Calculated properties

compound & symmetry & lab value & method & result \\
\hline
BaZrSnO$_{5}$ & C2/c, No. 15 & - & MACE-MPA-0 (machine-learned potential) & G$_{VRH}$ 29.92 GPa; Young's modulus (Voigt–Reuss–Hill average) 80.31 GPa; VRH Poisson's ratio 0.342; polycrystalline longitudinal sound velocity 4.883 km/s; transverse elastic wave velocity in the polycrystal 2.391 km/s; Debye temperature derived from elastic moduli 311.3 K \\
barium hexafluoroplumbate(IV) & R-3m, No. 166 & volume = 15.08 Å³/atom (diffraction) & DFT (PBEsol) & cell volume per atom 16 Å^3/atom \\
Sc$_{2}$FeGa & P4/mmm, No. 123 & - & r²SCAN with spin–orbit coupling & orbital magnetic moment of scandium with spins along c -0.003 Bohr magnetons; orbital moment μ$_{L}$ of Sc for spins parallel to the a axis -0.002 Bohr magnetons \\
K2ZnP2O7 & P42/mnm & - & r2SCAN meta-GGA & conduction-band density-of-states effective mass 0.51 m0; N$_{c}$ at 300 K 9.2e+18 cm^-3; energy separation to the next conduction band 0.78 eV; hole effective mass m$_{h}$* 3.6 m0; density of states effective mass of holes 3.5 m0; effective DOS N$_{v}$ (T = 300 K) 1.6e+20 cm^-3 \\